formula; space group; case; theory; result; measured
TiCoP; Pnma; double counting: fixed, kelvin: 600; PBEsol+DMFT at 600 K with a fixed double counting, paramagnetic; "paramagnet's gap by DMFT 0.0 eV; mass enhancement by DMFT 1.3; electronic heat capacity coefficient γ by DMFT, per formula unit 1.5 mJ/(mol K²); paramagnet's largest lasting local moment along one axis by DMFT 0.1 μB; largest instantaneous local moment along one axis by DMFT 1.62 μB"; -
Co2Rh4ZnGa; #166; double counting: fixed, kelvin: 600; PBEsol+DMFT at 600 K with a fixed double counting, paramagnetic; "paramagnet's gap by DMFT 0.0 eV; paramagnet's largest lasting local moment along one axis by DMFT 1.9 μB; largest instantaneous local moment along one axis by DMFT 2.06 μB"; -
Na3NiO3; #36; double counting: following, kelvin: 600; PBEsol+DMFT at 600 K, paramagnetic; "paramagnet's gap by DMFT 2.7 eV; paramagnet's largest lasting local moment along one axis by DMFT 2.6 μB; largest instantaneous local moment along one axis by DMFT 2.67 μB"; -
alpha-Ti2O3; -; double counting: fixed, kelvin: 600; PBEsol+DMFT at 600 K with a fixed double counting, paramagnetic; "paramagnet's gap by DMFT 0.0 eV; mass enhancement by DMFT 1.4; electronic heat capacity coefficient γ by DMFT, per formula unit 6.7 mJ/(mol K²); paramagnet's largest lasting local moment along one axis by DMFT 0.2 μB; largest instantaneous local moment along one axis by DMFT 1.35 μB"; Ti2O3 (corundum, R-3c): band gap 0.1 eV (earlier experiment)